According to r2SCAN with HSE06 band edges, nickel germanide/zinc sulfide (110) (remark: this method failed a lab check: a barrier's change between two contacts on one III–V crystal; this method failed a lab check: a barrier's change between two nitrides or other such compounds on Si or Ge) has a φ_Bn of 1.66 eV and a φ_Bp of 1.70 eV. At the r2SCAN shifted to the HSE06 gap level, UY₂Sr₃N₆ (C2/m) shows a refractive index in the long-wavelength limit of 2.56, a high-frequency dielectric constant of 6.55, an optical constant n at 589 nm of 2.84, a birefringence in the long-wavelength limit of 0.089, a birefringence at 589 nm of 0.143 and a photon energy hν at the 1 per micron onset of direct absorption of 2.44 eV. According to r2SCAN, Ru₆Sc₂B (Fm-3m) has a theoretical bandgap of 0.0 eV. At the r2SCAN+rVV10 level, C₈H₇BrO₂Ru (P-1) shows a number of electrons in occupied 4d states per Ru atom of 6.8, a Ru 4d-band center vs. VBM (occupied states) of -2.65 eV, a number of electrons in occupied 1s states per H atom of 0.6, a H 1s-band center vs. VBM (occupied states) of -5.83 eV, a number of electrons in occupied 2p states per C atom of 2.7 and a C 2p-band center vs. VBM (occupied states) of -5.26 eV. According to r2SCAN, Ga₃MgBa (I-4m2) has a nearest-neighbour Ga–Ga distance of 2.63 Å, a shortest Mg–Ga bond length of 2.75 Å and a shortest Ba–Ga bond length of 3.47 Å. According to r2SCAN, zirconium/SiGe(100) has an interfacial energy of -2.12 J/m². According to r2SCAN+rVV10, MnAg₂SbSe₄ (Pmn2₁) has a shortest Mn–Se bond length of 2.47 Å, a shortest Sb–Se bond length of 2.60 Å and a shortest Ag–Se bond length of 2.62 Å. According to r2SCAN, MgSc₆Sb₂ (P-62m) has a theoretical bandgap of 0.0 eV. According to r2SCAN, Pt₄AsS₃ (P-42m) has a bulk modulus of 131 GPa. At the r2SCAN level, ZnLa (Cmcm) shows a color coordinate L* of 85, a color coordinate a* of 0.00, a CIELAB b* of 2 and a chroma C* of 2. According to r2SCANh, MoVFeO₇ (P-1) has a formation energy of -2.2 eV atom⁻¹. According to PBEsol, AlAuF₆ (R-3) (remark: doubtful: a missing or small moment may come from starting with too little spin, or none) has a lowest optical-branch frequency at the BZ center (negative for an imaginary mode) of -216.1 cm⁻¹. Experimentally, CaAl2O4 (P21/c) has a formation enthalpy of -2320 kJ/mol (298 K, thermochemical tables). At the PBEsol level, CaAl2O4 (P21/m) shows a formation energy of -3.2 eV atom⁻¹. According to r2SCAN+rVV10, UTl₃Se₃ (P2₁/m) has a net magnetization of 0.15 T and a spin polarization ratio at the Fermi level of 47 %. At the vdW-DF-cx level, SnVRh₂ (I4/mmm) shows a formation energy of -0.4 eV atom⁻¹. According to r2SCAN+D3(BJ), C₄Cl₃CoO₄Ge (R3) has an effective mass of electrons of 2.59 m0. According to HSE06+SOC, p-type conduction in ordered ZnGe₀.₅Si₀.₅N₂ (P2₁) has a Seebeck coefficient (1e+18 cm⁻³ doping, 600 K) of 802 μV/K, a Seebeck coefficient (1e+19 cm⁻³ doping, 600 K) of 603 μV/K, a Seebeck coefficient (1e+20 cm⁻³ doping, 600 K) of 406 μV/K and a Seebeck coefficient (1e+21 cm⁻³ doping, 600 K) of 219 μV/K. According to r2SCAN+U, CrLiSiO₄ (Imma) has a G of 119 GPa and a Young's modulus of 296 GPa. According to r2SCAN+U, Co3W(PO4)6 (P1) has an electric field gradient V_zz at W of -3.66 ×10²¹ V/m² and a W quadrupolar asymmetry parameter η_Q of 0.64. According to r2SCAN+rVV10, Fe₃WGe₄ (R3) has a theoretical density of 9.65 g/cm^3, an energy relative to competing phases of 151 meV per atom, a cohesive energy of 4.82 eV atom⁻¹ and an electronic density of states at the Fermi level N(E_F) of 0.53 per eV per atom. At the r2SCAN+SOC level, electrons in Pd3Bi2S2 (C2/m) (remark: The undoped crystal's own electrons and holes change the coefficient by 10 μV/K or more up to 10²¹ per cm³ at 300 K, up to 10²¹ at 600 K and up to 10²¹ at 900 K, and the second set's often at heavier doping and lower temperature too. Those values hang on the overlap, and on giving electrons and holes the same relaxation time. r2SCAN can close a real gap. HSE06 gives these bands no gap) shows a Seebeck coefficient (1e+18 cm⁻³ doping, 900 K) of -15 μV/K, a Seebeck coefficient (1e+19 cm⁻³ doping, 900 K) of -15 μV/K, a Seebeck coefficient (1e+20 cm⁻³ doping, 900 K) of -15 μV/K and a Seebeck coefficient (1e+21 cm⁻³ doping, 900 K) of -9 μV/K. According to r2SCAN, Hf2Ti3Ge4 (P21/c) has a formation energy of -0.8 eV atom⁻¹. According to LDA, Ga₂V₆C (I4/mmm) (remark: doubtful: it includes the strain energy of another functional's geometry) has a formation energy of -0.3 eV atom⁻¹. At the HSE06 level, ScCsH₂P₂O₈ (P2₁/c) (remark: doubtful) shows a hole effective mass (harmonic mean over directions) of 2.748 m0. According to SevenNet-l3i5 (machine-learned potential), GaLiSe₂ (P-4m2) has a lowest optical-branch frequency at the BZ center (negative for an imaginary mode) of 72.65 cm⁻¹. At the r2SCAN level, Fe₂YP₂ (I4/mmm) shows a formation energy of -0.9 eV atom⁻¹. At the r2SCAN+SOC level, electrons in theta-Al2O3 (C2/m) shows a Seebeck coefficient (1e+18 cm⁻³ doping, 300 K) of -374 μV/K, a Seebeck coefficient (1e+19 cm⁻³ doping, 300 K) of -186 μV/K and a Seebeck coefficient (1e+20 cm⁻³ doping, 300 K) of -55 μV/K. At the HSE06 level, Sc₃Sb₂Se (Immm) (remark: without LO-TO splitting) shows a highest Γ-point phonon frequency of 248 cm⁻¹. According to r2SCAN, SnNi₂Hf₂ (P4₂/mnm) has a density of states at the Fermi energy of 0.43 per eV per atom. At the r2SCAN level, B2 CoAl (Pm-3m) shows a magnetic moment of 0.0 μB/atom. According to r2SCAN+rVV10 shifted to the HSE06 gap, ULa₆S₁₂ (R-3) has a theoretical onset–gap separation (E_onset − E_gap) of 0.36 eV, a photon energy hν at the 10 per micron onset of direct absorption of 2.86 eV, a direct absorption coefficient at 589 nm of 0.40 per μm and a theoretical maximum power conversion efficiency of a 0.5 μm thick solar cell from direct absorption of 13.4 %. At the HSE06 level, Ti₂Ga₂La₈O₁₉ (Pm) shows a high-frequency dielectric constant of 3.77, a lowest Γ-point optical vibrational wavenumber of 26 cm⁻¹ and a top of the phonon spectrum at Γ with the LO–TO correction applied of 847 cm⁻¹.